First-principles data

Crystal  Space group  Functional  Isotropic shear modulus [GPa]  Isotropic Young's modulus [GPa]  Isotropic Poisson's ratio  Elastic constant C11 [GPa]  Elastic constant C12 [GPa]  Elastic constant C13 [GPa]  experiment
NaMgF3  Pnma  revPBE  38.1  94.3  0.237  114  34.7  37.2  shear modulus = 46.7 GPa (single crystal, Brillouin spectroscopy)
bixbyite diindium trioxide  -  AM05  60.5  161  0.328  237  115  115  In2O3 (phase not stated): Young's modulus = 160.03 GPa (film, 298 K, crystallised by plasma bombardment at -800 V bias, on glass, 30 nm indentation depth, nanoindentation)
wurtzite cuprous hydride  -  PBE+D3  36.1  99.0  0.369  174  104  102  -
dimanganese silicate olivine  -  SCAN  50.3  134  0.331  162  97.5  88.5  shear modulus = 54 GPa (olivine, single crystal, 298 K, isotropic average), Poisson's ratio = 0.315 (300 K, isotropic, derived from measured elastic moduli)